First-principles data

Ir3La7 in P63mc by r2SCAN meta-GGA -> shear modulus 16.1 GPa, Young's modulus (Y) 43.7 GPa, Poisson's coefficient ν 0.36, mass density 8.70 g/cm³, bulk modulus B 50.2 GPa, universal anisotropy 0.16
V6O7F5 in P1 by r²SCAN+U -> shear modulus 76.0 GPa, Young's modulus (Y) 199 GPa, Poisson's coefficient ν 0.31, mass density 4.39 g/cm³, bulk modulus B 166 GPa, universal anisotropy 1.3
cubic quadruple perovskite Mn7CaO12 by r²SCAN+U -> shear modulus 82.7 GPa, Young's modulus (Y) 218 GPa, Poisson's coefficient ν 0.32, mass density 5.08 g/cm³, bulk modulus B 200 GPa, universal anisotropy 0.04 [experiment: Mn7CaO12 (rhombohedral quadruple perovskite, R-3): bulk modulus = 190 GPa (single crystal, 300 K, high-pressure single-crystal XRD)]
Ga4SbP3 in Amm2 by r²SCAN+rVV10 -> shear modulus 49 GPa, Young's modulus (Y) 122 GPa
Rh2MgP in Pnma by r2SCAN meta-GGA -> shear modulus 57 GPa, Young's modulus (Y) 154 GPa
niobium iron antimonide half-Heusler by r2SCAN meta-GGA -> shear modulus 89.0 GPa, Young's modulus (Y) 229 GPa, Poisson's coefficient ν 0.29, mass density 8.64 g/cm³, bulk modulus B 179 GPa, universal anisotropy 0.35
V4SiO9 in Pc by r²SCAN+U -> shear modulus 66 GPa, Young's modulus (Y) 168 GPa
AgYOTe in P4/nmm by r2SCAN meta-GGA -> shear modulus 37.5 GPa, Young's modulus (Y) 96.7 GPa, Poisson's coefficient ν 0.29, mass density 6.92 g/cm³, bulk modulus B 76.0 GPa, universal anisotropy 0.39
V6P2N in C2/m by r2SCAN meta-GGA -> shear modulus 120 GPa, Young's modulus (Y) 305 GPa, Poisson's coefficient ν 0.28, mass density 5.97 g/cm³, bulk modulus B 225 GPa, universal anisotropy 0.49
WCoTeO6 in P21212 by r²SCAN+U+rVV10 -> shear modulus 35.0 GPa, Young's modulus (Y) 90.8 GPa, Poisson's coefficient ν 0.30, mass density 6.72 g/cm³, bulk modulus B 68.8 GPa, universal anisotropy 1.6
1T-titanium(IV) sulfide by r²SCAN+rVV10 -> shear modulus 30.7 GPa, Young's modulus (Y) 74.1 GPa, Poisson's coefficient ν 0.21, mass density 3.22 g/cm³, bulk modulus B 33.3 GPa, universal anisotropy 3.9 [experiment: density = 3.22 g/cm³ (293 K), bulk modulus = 45.9 GPa]
AlFeKH6 in P312 by r2SCAN meta-GGA -> shear modulus 25.1 GPa, Young's modulus (Y) 64.2 GPa, Poisson's coefficient ν 0.28, mass density 2.28 g/cm³, bulk modulus B 45.3 GPa, universal anisotropy 2.7
Pt3Ca2Ge in R-3m by r2SCAN meta-GGA -> shear modulus 50.2 GPa, Young's modulus (Y) 133 GPa, Poisson's coefficient ν 0.33, mass density 11.1 g/cm³, bulk modulus B 129 GPa, universal anisotropy 0.97
GaMn4Se8 in F-43m by r2SCAN meta-GGA -> shear modulus 24.6 GPa, Young's modulus (Y) 63.6 GPa, Poisson's coefficient ν 0.29, mass density 5.32 g/cm³, bulk modulus B 51.1 GPa, universal anisotropy 0.63
MgAs4 in P21/c by r2SCAN meta-GGA -> shear modulus 30.9 GPa, Young's modulus (Y) 77.0 GPa, Poisson's coefficient ν 0.24, mass density 4.59 g/cm³, bulk modulus B 49.7 GPa, universal anisotropy 0.38 [experiment: MgAs4 (P41212): density = 4.62 g/cm³]
Hf3Al2Ge2 in Immm by DFT (PBEsol) -> shear modulus 69 GPa, Young's modulus (Y) 175 GPa
MoW2Ti3B4 in Amm2 by r2SCAN meta-GGA -> shear modulus 193 GPa, Young's modulus (Y) 466 GPa
Ir5TiSc2B2 in P4/mbm by r2SCAN meta-GGA -> shear modulus 135 GPa, Young's modulus (Y) 344 GPa
In4Fe3MnO12 in P21/m by r²SCAN+U+rVV10 -> shear modulus 74 GPa, Young's modulus (Y) 197 GPa
MnAg3Zn4 in P4/mmm by r2SCAN meta-GGA -> shear modulus 31.7 GPa, Young's modulus (Y) 86.4 GPa, Poisson's coefficient ν 0.36, mass density 8.70 g/cm³, bulk modulus B 103 GPa, universal anisotropy 4.9
rhombohedral sodium niobium oxide in R3c by r2SCAN meta-GGA -> shear modulus 52.7 GPa, Young's modulus (Y) 138 GPa, Poisson's coefficient ν 0.31, mass density 4.55 g/cm³, bulk modulus B 118 GPa, universal anisotropy 1.2 [experiment: NaNbO3 (Pbcm): density = 4.57 g/cm³ (theoretical (X-ray) density), bulk modulus = 157.5 GPa (298 K)]
RuBa2O5 in I4mm by r2SCAN meta-GGA -> shear modulus 22.2 GPa, Young's modulus (Y) 58.8 GPa, Poisson's coefficient ν 0.32, mass density 5.43 g/cm³, bulk modulus B 53.4 GPa, universal anisotropy 0.41
PdLa2N in Cmcm by r2SCAN meta-GGA -> shear modulus 35.3 GPa, Young's modulus (Y) 93.1 GPa, Poisson's coefficient ν 0.32, mass density 7.54 g/cm³, bulk modulus B 84.8 GPa, universal anisotropy 0.16
Sn2Ba6P in P21/c by r2SCAN meta-GGA -> shear modulus 8.8 GPa, Young's modulus (Y) 22.4 GPa, Poisson's coefficient ν 0.27, mass density 4.27 g/cm³, bulk modulus B 16.4 GPa, universal anisotropy 0.57